First-principles data

| compound | space group | system | experiment | method | result |
|---|---|---|---|---|---|
| MoSn2 | Fddd | - | - | r²SCAN | cell length a 5.529 Å; lattice constant b 9.602 Å; unit cell dimension c 18.86 Å; crystal density 8.848 g cm⁻³; average nearest-neighbour interatomic distance 2.832 Å |
| O₁₈Se₅Sr₂V₃ | No. 62 | - | a = 16.921, b = 10.644, c = 9.059 Å (293 K, diffraction, on the paper's own axes) | r²SCAN+U | cell length a 16.825 Å; lattice constant b 10.676 Å; unit cell dimension c 9.076 Å |
| N₂OSnTi₄ | No. 187 | - | - | r²SCAN | cell length a 3.063 Å; unit cell dimension c 11.83 Å |
| OsGe2 | C2/m | - | - | r²SCAN | cell length a 8.999 Å; lattice constant b 3.114 Å; β angle 119.21 deg |
| Sc5Nb2O12 | C2/m | -0.5% biaxial strain in the (100) plane | - | r²SCAN | cell length a 11.69 Å; lattice constant b 5.593 Å; unit cell dimension c 7.002 Å; crystal density 4.578 g cm⁻³; average nearest-neighbour interatomic distance 2.042 Å; minimum distance from Sc to its nearest neighbors 2.058 Å |
| GaIn₃P₂Sb₂ | No. 8 | under 1 GPa pressure | - | r²SCAN | cell length a 14.30 Å; lattice constant b 4.286 Å; unit cell dimension c 7.466 Å; crystal density 5.308 g cm⁻³; average nearest-neighbour interatomic distance 2.548 Å; minimum distance from In to its nearest neighbors 2.518 Å |
| Ta2WMoS8 | P-6m2 | Nb substituting for W, 1 in 4 | - | r²SCAN+D3(BJ) | cell length a 3.259 Å; unit cell dimension c 24.52 Å; average nearest-neighbor distance at the 6-coordinate dopant site 2.455 Å; per-atom volume change ΔV/V_0 0.627 % |
| CGe₃Si₂ | No. 44 | - | - | r²SCAN | cell length a 3.681 Å; lattice constant b 11.12 Å; unit cell dimension c 5.240 Å; crystal density 4.430 g cm⁻³; average nearest-neighbour interatomic distance 2.141 Å; minimum distance from Si to its nearest neighbors 2.355 Å |
| dhcp La | P63/mmc | - | a = 3.77, c = 12.16 Å (α hcp) | r²SCAN0 | cell length a 3.846 Å; unit cell dimension c 12.338 Å |
| chromous fluoride | No. 14 | - | a = 3.505 Å (diffraction cell quoted from ICSD 31827, on the paper's own axes) | LAK | cell length a 3.590 Å; lattice constant b 4.704 Å; unit cell dimension c 5.553 Å; β angle 122.41 deg |
| S₄TaTl₃ | No. 217 | - | a = 7.67 Å (diffraction) | r²SCAN0 | cell length a 7.751 Å |
| Au₅V | No. 10 | ε_biax = +1.5% in the (001) plane | - | r²SCAN | cell length a 4.239 Å; lattice constant b 4.096 Å; unit cell dimension c 6.355 Å; crystal density 16.52 g cm⁻³; average nearest-neighbour interatomic distance 2.832 Å; minimum distance from V to its nearest neighbors 2.832 Å |
| HfTi2InC | P4/mmm | - | - | r²SCAN | cell length a 4.259 Å; unit cell dimension c 4.469 Å; crystal density 8.214 g cm⁻³; average nearest-neighbour interatomic distance 2.327 Å; mean Ti–neighbor distance (2 nearest neighbors) 2.130 Å |
| yttrium hexaboride | No. 221 | - | a = 4.102 Å (CaB6 type, single crystal, X-ray diffraction) | HSE | cell length a 4.082 Å |
| altaite (lead monotelluride) | - | - | a = 6.452 Å (cubic, 298 K) | revTPSS | cell length a 6.500 Å |
| CSeTa₂Te | No. 8 | - | - | r²SCAN+D3(BJ) | cell length a 5.823 Å; lattice constant b 3.361 Å; unit cell dimension c 9.325 Å; crystal density 10.56 g cm⁻³; average nearest-neighbour interatomic distance 2.426 Å; mean Te–neighbor distance (3 nearest neighbors) 2.823 Å |
| LaCe2Fe3Ge9 | Fmm2 | +0.5% biaxial strain in the (001) plane | - | r²SCAN | cell length a 6.093 Å; lattice constant b 18.29 Å; unit cell dimension c 9.871 Å; crystal density 7.491 g cm⁻³; average nearest-neighbour interatomic distance 2.446 Å; minimum distance from Ge to its nearest neighbors 2.245 Å |
| Mo₂NbO₆ | No. 136 | - | - | r²SCAN | cell length a 4.902 Å; unit cell dimension c 8.539 Å; crystal density 6.163 g cm⁻³; average nearest-neighbour interatomic distance 1.978 Å |
| sudovikovite (platinum(IV) selenide) | - | - | a = 3.72, c = 5.06 Å (CdI2 type (C6)), density = 9.53 g/cm³ | r²SCAN+D3(BJ) | cell length a 3.732 Å; crystal density 9.325 g cm⁻³; average nearest-neighbour interatomic distance 2.514 Å; minimum distance from Se to its nearest neighbors 2.514 Å; d_max from Se to its first coordination shell 2.514 Å |
| Al₃CoRhRu | No. 99 | zinc at the aluminum position (Zn_{Al}) (next to 4 Rh and 4 Ru), 1 of 12 replaced | - | r²SCAN | cell length a 2.935 Å; unit cell dimension c 8.798 Å; average nearest-neighbor distance at the 8-coordinate dopant site 2.579 Å; per-atom volume change ΔV/V_0 0.050 % |
| ordered Hg₀.₆Zn₀.₄S | No. 119 | - | - | HSE | cell length a 4.022 Å; unit cell dimension c 28.97 Å; crystal density 6.327 g cm⁻³; average nearest-neighbour interatomic distance 2.446 Å; minimum distance from S to its nearest neighbors 2.375 Å; d_max from S to its first coordination shell 2.553 Å |
| γ-magnesium orthogermanate | - | under 9 GPa pressure | Mg2GeO4 (spinel, Fd-3m) at ambient pressure: a = 8.25 Å (neutron powder diffraction), density = 4.389 g/cm³ (single crystal, 298 K) | GGA-PBEsol | cell length a 8.131 Å; crystal density 4.578 g cm⁻³; average nearest-neighbour interatomic distance 1.843 Å; minimum distance from Mg to its nearest neighbors 2.027 Å; d_max from Mg to its first coordination shell 2.027 Å; volume change -4.647 % |
| ordered Fe₃Sn₀.₅Si₀.₅ | No. 123 | ferromagnetically ordered | - | GGA-PBEsol | cell length a 3.958 Å; crystal density 8.509 g cm⁻³; average nearest-neighbour interatomic distance 2.445 Å |
| η-AuSn₄ | No. 68 | ε_biax = -1.6% in the (010) plane | AuSn4 (Ccce): a = 6.547, b = 11.757, c = 6.496 Å (X-ray diffraction, on the paper's own axes); unstrained AuSn4 (η, PtSn4 type, Aea2): density = 9.2 g/cm³ | r²SCAN | cell length a 6.386 Å; lattice constant b 12.23 Å; unit cell dimension c 6.429 Å; crystal density 8.884 g cm⁻³; average nearest-neighbour interatomic distance 2.877 Å; minimum distance from Sn to its nearest neighbors 2.877 Å |
| In5AlP6 | P-4m2 | - | - | r²SCAN | cell length a 4.123 Å; unit cell dimension c 17.50 Å; crystal density 4.391 g cm⁻³; average nearest-neighbour interatomic distance 2.514 Å |
| triclinic cupric tungstate | - | - | a = 4.709, b = 5.845, c = 4.884 Å (triclinic cuproscheelite, powder x-ray diffraction, on the paper's own axes) | r²SCAN | cell length a 4.720 Å; lattice constant b 4.874 Å; unit cell dimension c 5.874 Å; angle between the b and c axes 87.78 deg; β angle 82.03 deg; γ 86.96 deg |
| NbS₂Se₂Sn | No. 164 | ε_biax = +0.5% in the (0001) plane | - | r²SCAN+D3(BJ) | cell length a 3.600 Å; unit cell dimension c 12.04 Å; crystal density 5.330 g cm⁻³; average nearest-neighbour interatomic distance 2.587 Å; minimum distance from Se to its nearest neighbors 2.619 Å; d_max from Se to its first coordination shell 2.619 Å |
| CoLaNi₄ | No. 65 | - | - | r²SCAN | cell length a 5.106 Å; lattice constant b 8.415 Å; unit cell dimension c 3.960 Å; crystal density 8.444 g cm⁻³; average nearest-neighbour interatomic distance 2.494 Å |
| N₂Si | No. 205 | beryllium at the nitrogen position (Be_{N}), 1 of 32 replaced | - | r²SCAN | cell length a 4.471 Å; average distance from the dopant site to its nearest neighbor 1.479 Å; per-atom volume change ΔV/V_0 2.117 % |
| Ag₆ClF₃Mo₂O₇ | No. 156 | hydrogen at the oxygen position (H_{O}) (site 2 of 3), 1 of 14 replaced | - | r²SCAN | cell length a 7.429 Å; unit cell dimension c 5.841 Å; average distance from the dopant site to its nearest neighbor 1.797 Å; per-atom volume change ΔV/V_0 -0.821 % |
| rhombohedral lithium metaniobate | No. 161 | - | a = 5.152, c = 13.869 Å (293 K, diffraction) | r²SCAN+D4 | cell length a 5.121 Å; unit cell dimension c 13.851 Å |
| Freon 12 | No. 43 | - | a = 10.168, b = 14.964, c = 5.1 Å (1.5 K, powder neutron diffraction, on the paper's own axes) | r²SCAN+D3(BJ) | cell length a 10.26 Å; lattice constant b 14.96 Å; unit cell dimension c 5.090 Å; crystal density 2.056 g cm⁻³; average nearest-neighbour interatomic distance 1.506 Å; minimum distance from F to its nearest neighbors 1.335 Å |